First-principles data

Formula  Space group  System  lab value  Theory  Cell volume per atom [A^3/atom]
Ir<sub>2</sub>Si  Fm-3m  -  -  DFT (PBE)  15
Zr3O  R32  -  Zr3O (R-3c): volume = 17.83 Å³/atom (diffraction)  r2SCAN+rVV10  18
TaRuAl<sub>2</sub>  I-4m2  -  -  r2SCAN+SOC  15
MoPt<sub>2</sub>  Immm  -  volume = 14.77 Å³/atom (diffraction)  DFT (r2SCAN)  15
ordered CdS<sub>0.5</sub>Te<sub>0.5</sub>  P-4m2  -  -  PW91  31
La<sub>4</sub>O<sub>4</sub>SeS  C2/m  -  -  DFT (PBEsol)  20
AlAs  -  at 4 GPa  AlAs (F-43m) at ambient pressure: volume = 22.67 Å³/atom (diffraction)  DFT (r2SCAN)  22
RbCaAs  P6<sub>3</sub>/mmc  -  -  DFT (r2SCAN)  35
Ba<sub>2</sub>TaSnO<sub>6</sub>  P4/mmm  -  -  DFT (r2SCAN)  15
NiCuAl3  P3m1  -  -  DFT (PBEsol)  14
Heusler MgNi<sub>2</sub>In  Fm-3m  -  -  PET-OMAD-S (machine-learned potential)  14
gamma TiAl  -  at 6 GPa  -  DFT (PBEsol)  15
Mo<sub>3</sub>Al  Pm-3m  -  -  vdW-DF2  17
CsCl-type TaMo  -  -  -  DFT (r2SCAN)  17
cubic SrF2  Fm-3m  at 12 GPa  SrF2 (Fm-3m) at ambient pressure: volume = 15.54 Å³/atom (diffraction)  DFT (PBEsol)  14
La<sub>5</sub>Pb<sub>3</sub>C  P6<sub>3</sub>/mcm  -  -  DFT (PBEsol)  30
HfVAl  Cm  -  -  DFT (r2SCAN)  17
wurtzite ZnTe  -  -1.2% biaxial strain in the (0001) plane  unstrained ZnTe (P63mc): volume = 27.59 Å³/atom (diffraction)  PET-MAD-S 1.6 (machine-learned potential)  28
HfSiC<sub>2</sub>  R3m  +2.4% biaxial strain in the (0001) plane  -  DFT (PBEsol)  13
TiSiC<sub>2</sub>  R3m  -  -  DFT (PBEsol)  12
ScOsP  Pnma  -  -  DFT (r2SCAN)  15
ordered Sn<sub>0.25</sub>Si<sub>0.75</sub>  P3m1  -1.6% biaxial strain in the (0001) plane  -  vdW-DF-cx  23
NiMn<sub>2</sub>F<sub>6</sub>  P-42<sub>1</sub>m  -  -  DFT (PBEsol)  12
TiNbRe<sub>2</sub>  C2/m  -  -  DFT (PBEsol)  15
α-TiPt  -  -  TiPt (Pm-3m): volume = 16.26 Å³/atom (diffraction)  DFT (PBE)  16
La<sub>2</sub>NBr<sub>3</sub>  Ibam  -  -  r2SCAN+rVV10  27
Li<sub>2</sub>BeSiTe<sub>4</sub>  I-4  -  -  DFT (r2SCAN)  28
Cs<sub>5</sub>K<sub>5</sub>Te<sub>2</sub>Se<sub>3</sub>  I-4m2  -  -  DFT (PBE)  48
cubic perovskite CsCaF3  Pm-3m  -  -  DFT (PBEsol)  18
ordered Ga<sub>0.25</sub>Al<sub>0.75</sub>As  P3m1  -  -  DFT (PBE)  24
CuNiO(SO<sub>4</sub>)  C2/c  -  -  DFT (r2SCAN)  11
Ti<sub>2</sub>SnSb  P-6m2  -  -  DFT (r2SCAN)  22